- La2RhPt7P (Amm2, orthorhombic): DFT (r2SCAN) 44 component of the elastic stiffness tensor in Voigt notation 52.0 GPa, 55 component of the elastic stiffness tensor in Voigt notation 70.6 GPa, 66 component of the elastic stiffness tensor in Voigt notation 73.5 GPa
- BaAlGaSe4 (Ama2, orthorhombic), -1.5% strain applied along the [001] axis: DFT (PBEsol) frequency of the lowest Γ-point optical mode (negative values denote imaginary frequencies) 30.50 cm⁻¹, mean electronic dielectric constant ε_∞ 5.913, mean long-wavelength refractive index 2.432
- Sr3CoRuO6 (C2/c, monoclinic), neutral Sr-site vacancy, Wyckoff position 4e at (0, 0.11, 0.25), Sr-rich limit: r2SCAN+U total magnetic moment change ΔM 0.1 μ_B
- RbBiS2 (R-3m, rhombohedral), electrons: r2SCAN + SOC (remark: The undoped crystal's own electrons and holes change the coefficient by 10 μV/K or more up to 10¹⁸ per cm³ at 900 K, and the second set's often at heavier doping and lower temperature too. Those values hang on the gap, and on giving electrons and holes the same relaxation time. r2SCAN usually makes a gap too narrow. HSE06 gives these bands a gap of 1.49 eV) Seebeck coefficient S at T = 900 K and doping concentration 1e+18 cm⁻³ -535 μV K⁻¹, Seebeck coefficient S at T = 900 K and doping concentration 1e+19 cm⁻³ -355 μV K⁻¹, Seebeck coefficient S at T = 900 K and doping concentration 1e+20 cm⁻³ -171 μV K⁻¹
- NiIn(BO3)2 (P-1, triclinic): r2SCAN+U antiferromagnetic transition temperature 9.6 K, T_MF 17 K, T_CW -15 K, magnon bandwidth W 11 meV, speed of the fastest magnons 4.6 km s⁻¹, lowest spin-wave speed c_min 1.0 km s⁻¹
- Ag2MnSnS4 (I-4, tetragonal): DFT (r2SCAN) single-axis rms displacement u_rms (Ag, 298 K) 0.189 angstrom, single-axis rms displacement u_rms (Mn, 298 K) 0.134 angstrom, single-axis rms displacement u_rms (Sn, 298 K) 0.114 angstrom, single-axis rms displacement u_rms (S, 298 K) 0.132 angstrom
- PrHI2 (R3m): r2SCAN+rVV10 shifted to the HSE06 gap n_∞ 2.29, optical permittivity ε_opt 5.25, refractive index n (λ = 589 nm) 2.40, long-wavelength birefringence 0.024, birefringence at a wavelength of 589 nm 0.038, Abbe coefficient 16
- akimotoite (MgSiO3), F on the O site: hybrid DFT (HSE06) (+/-) thermodynamic transition level above the valence band edge 6.88 eV, (+/-) thermodynamic transition level below the conduction band edge 1.26 eV
- La2Ta3O8S2 (Pnnm, orthorhombic), Cl on the O site, lattice site 8h, frac. coords 0.06 0.4 0.26, in the growth limit where the defect forms most readily: r2SCAN with HSE06 band edges (remark: further charges may be stable) formation energy at the VBM for charge state +1 1.44 eV, formation energy at the VBM for charge state 0 2.49 eV, formation energy at the VBM for charge state -1 4.68 eV
- CoNi3Pt (P21/m): r2SCAN + SOC magnetization due to electron spin 0.92 T
- Au7Si (Fm-3m, cubic): WC DOS within ~0.2 eV of E_F 0.295 states/eV per atom
- SrBr2·6H2O (P321, trigonal): r2SCAN and r2SCAN+rVV10 ordinary index of refraction n_o (E ⊥ c) 1.598, refractive index n_c (E ∥ c) 1.551; vs experimental value: refractive index = 1.557 (single crystal, at 589 nm, in the basal plane), refractive index = 1.54 (at 589 nm, along c, grain immersion in white light)
- Cs3RhF7 (P4/mbm, tetragonal): DFT (r2SCAN) net magnetization 0.09 μB/atom
- Sr2MnInSe5 (Cmc21, orthorhombic): hybrid DFT (HSE06) theoretical energy gap 0.00 eV
- ZnGa2Cl4 (P21/c, monoclinic), (210)-oriented surface: r2SCAN+rVV10 surface energy γ 0.16 J m⁻²
- Sc3GaS6 (Cmc21, orthorhombic): DFT (r2SCAN) electron effective mass m_e* along the a direction 0.81 m0, electron effective mass along b 1.4 m0, electron m* (∥ c) 1.4 m0
- Ga2MoO6 (P42/mnm): DFT (r2SCAN) wavenumber of the most intense infrared band 268 cm⁻¹, IR intensity of the most intense mode 4477 km/mol, infrared intensity sum 14302 km/mol, highest polar LO phonon frequency 786 cm⁻¹
- CsNaTiO3 (Cmcm, orthorhombic), Ti-on-Na antisite: r2SCAN with HSE06 band edges (0/-) thermodynamic transition level above the valence band edge 4.73 eV
- junction between In0.125Al0.375Ga0.5As and InAlAs (In content 56.25%), strained to InP (001): HSE06 + SOC conduction band lineup (In0.5625Al0.4375As measured from In0.125Al0.375Ga0.5As) -0.0977 eV, valence band lineup (In0.125Al0.375Ga0.5As measured from In0.5625Al0.4375As) 0.169 eV, theoretical band gap of In0.125Al0.375Ga0.5As 1.22 eV, theoretical band gap of In0.5625Al0.4375As 1.29 eV
- Hf3Te2Se (R32): optPBE-vdW enthalpy of formation -0.76 eV/atom
- SrTeO3 (P21/c, monoclinic): DFT (r2SCAN) avg. Bader vol. (Sr) 17.0 Å^3, avg. Bader vol. (Te) 19.4 Å^3, avg. Bader vol. (O) 16.5 Å^3
- CdInSbTe (R3m, rhombohedral): r2SCAN+rVV10 volume per atom 34.7 Å3/atom
- LaCu4GeP2 (P4/nmm, tetragonal): DFT (r2SCAN) g(E_F) 0.27 per eV per atom
- LaIn3 (P63/mmc): DFT (r2SCAN) (remark: metallic, and in good metals electrons carry most of the heat) bulk/shear modulus ratio 1.92, P-wave velocity V_P 3.57 km s⁻¹, transverse elastic wave velocity v_t 1.98 km s⁻¹, average speed of sound 2.21 km s⁻¹, Debye temperature θ_D 219 K, minimum lattice thermal conductivity 0.46 W/(m·K); vs experimental value: LaIn3 (Pm-3m): Debye temperature = 168.5 K (calorimetric, from lattice specific heat above 20 K)